First-principles data

| crystal | space group | case | experiment | functional | remark | result |
|---|---|---|---|---|---|---|
| Zr6O11 | #25 | - | - | hybrid DFT (HSE06) | - | calculated smallest valence-to-conduction band separation at the same k-point 1.67 eV; calculated band gap with SOC 1.15 eV |
| C15H16N2O2 | #4 | - | - | r²SCAN+rVV10 | - | calculated smallest valence-to-conduction band separation at the same k-point 2.54 eV |
| Ba2Ca2BiAsO | #107 | - | - | GW (G0W0@r²SCAN) | - | calculated smallest valence-to-conduction band separation at the same k-point 1.28 eV; quasiparticle renormalization factor Z at the VBM 0.76; quasi-particle pole strength at the conduction band bottom 0.77; calculated band gap with SOC 0.84 eV; calculated min. direct gap (incl. SOC) 0.84 eV |
| InSb2Se4Br | #12 | - | band gap = 1.35 eV (UV-vis diffuse reflectance) | r²SCAN+D4 | - | calculated smallest valence-to-conduction band separation at the same k-point 1.38 eV |
| GeIr2Se5 | #10 | - | - | hybrid DFT (HSE06) | - | calculated smallest valence-to-conduction band separation at the same k-point 1.52 eV; calculated band gap with SOC 1.30 eV; calculated min. direct gap (incl. SOC) 1.52 eV |
| CePuH2Cl4 | #187 | - | - | hybrid DFT (HSE06) | - | calculated smallest valence-to-conduction band separation at the same k-point 3.45 eV |
| NaAg2NiCl6 | P1 | - | - | r²SCAN+U | - | calculated smallest valence-to-conduction band separation at the same k-point 0.17 eV |
| KAcZnS3 | #11 | - | - | hybrid DFT (HSE06) | - | calculated smallest valence-to-conduction band separation at the same k-point 3.62 eV; calculated band gap with SOC 3.58 eV; calculated min. direct gap (incl. SOC) 3.58 eV |
| RbHP2O6 | #15 | - | - | hybrid DFT (HSE06) | - | calculated smallest valence-to-conduction band separation at the same k-point 7.24 eV; calculated band gap with SOC 7.24 eV |
| Bi2WO6 | #64 | - | - | r²SCAN+U | - | calculated smallest valence-to-conduction band separation at the same k-point 1.50 eV |
| MgTiSnO2(AsO4)2 | P-1 | - | - | hybrid DFT (HSE06) | - | calculated smallest valence-to-conduction band separation at the same k-point 4.83 eV |
| MgAl3NOF12 | #8 | - | - | HSE06+D3 | - | calculated smallest valence-to-conduction band separation at the same k-point 4.49 eV; mass per unit volume 2.56 g/cc; E_hull (compound itself excluded from the hull) 4 meV/atom |
| Ca2Ag2F7 | #12 | - | - | hybrid DFT (HSE06) | - | calculated smallest valence-to-conduction band separation at the same k-point 0.25 eV |
| Li2ZrCl6 | #163 | - | - | hybrid DFT (HSE06) | - | calculated smallest valence-to-conduction band separation at the same k-point 4.93 eV; calculated band gap with SOC 4.81 eV |
| C12H10CdCl2N2O6 | #14 | - | - | r²SCAN+rVV10 | - | calculated smallest valence-to-conduction band separation at the same k-point 3.60 eV |
| Be2SnSiAs4 | #82 | - | - | GW (G0W0@r²SCAN) | - | calculated smallest valence-to-conduction band separation at the same k-point 1.92 eV; quasiparticle renormalization factor Z at the VBM 0.78; quasi-particle pole strength at the conduction band bottom 0.79; calculated band gap with SOC 1.44 eV; calculated min. direct gap (incl. SOC) 1.81 eV |
| Ba3CuOs2O9 | C2/m | - | - | hybrid DFT (HSE06) | - | calculated smallest valence-to-conduction band separation at the same k-point 1.69 eV |
| K3CuS2 | #167 | - | - | r²SCAN+rVV10 | - | calculated smallest valence-to-conduction band separation at the same k-point 2.57 eV |
| BiMn2O5 | #55 | - | band gap = 1.2 eV (approximate value) | r²SCAN+D4 | - | calculated smallest valence-to-conduction band separation at the same k-point 1.61 eV |
| Rb2KPdO2 | Pnnm | - | - | hybrid DFT (HSE06) | - | calculated smallest valence-to-conduction band separation at the same k-point 1.90 eV |
| Cu3Sb0.5As0.5S4 | #121 | chemically disordered alloy | - | hybrid DFT (HSE06) | - | calculated smallest valence-to-conduction band separation at the same k-point 0.63 eV; calculated band gap bowing parameter 0.01 eV |
| Mg3IrO6 | #148 | - | - | hybrid DFT (HSE06) | - | calculated smallest valence-to-conduction band separation at the same k-point 1.94 eV |
| ZrP2Se6 | R3 | - | - | hybrid DFT (HSE06) | - | calculated smallest valence-to-conduction band separation at the same k-point 2.52 eV |
| chalcopyrite MgSnAs2 | I-42d | - | - | hybrid DFT (HSE06) | - | calculated smallest valence-to-conduction band separation at the same k-point 1.30 eV; calculated band gap with SOC 1.21 eV |
| AcTaO4 | Cmc21 | - | - | hybrid DFT (HSE06) | - | calculated smallest valence-to-conduction band separation at the same k-point 4.83 eV; calculated band gap with SOC 4.69 eV |
| Li2(BH4)(NH2) | #148 | - | - | hybrid DFT (HSE06) | - | calculated smallest valence-to-conduction band separation at the same k-point 5.67 eV; calculated band gap with SOC 5.65 eV |
| RbCaLaBr6 | #163 | - | - | hybrid DFT (HSE06) | - | calculated smallest valence-to-conduction band separation at the same k-point 5.80 eV; calculated band gap with SOC 5.64 eV; calculated min. direct gap (incl. SOC) 5.71 eV |
| Cr7(PO4)6 | P-1 | - | - | r²SCANh | - | calculated smallest valence-to-conduction band separation at the same k-point 1.54 eV; mass per unit volume 3.86 g/cc; E_hull (compound itself excluded from the hull) 15 meV/atom |
| K2TiTe3 | #36 | - | - | r²SCANh | - | calculated smallest valence-to-conduction band separation at the same k-point 1.30 eV; calculated band gap with SOC 1.24 eV; mass per unit volume 3.74 g/cc; E_hull (compound itself excluded from the hull) 20 meV/atom |
| Dy3BiO7 | #63 | - | - | hybrid DFT (HSE06) | 4f levels left out | calculated smallest valence-to-conduction band separation at the same k-point 3.02 eV; calculated band gap with SOC 2.76 eV; calculated min. direct gap (incl. SOC) 3.04 eV |
| NaLi2Sb3S6 | #12 | - | - | hybrid DFT (HSE06) | - | calculated smallest valence-to-conduction band separation at the same k-point 1.61 eV; calculated band gap with SOC 1.39 eV; calculated min. direct gap (incl. SOC) 1.54 eV |
| SrPd3O4 | #223 | - | band gap = 0.22 eV (cubic NaPt3O4-type, ceramic, transport measurements) | hybrid DFT (HSE06) | - | calculated smallest valence-to-conduction band separation at the same k-point 0.32 eV |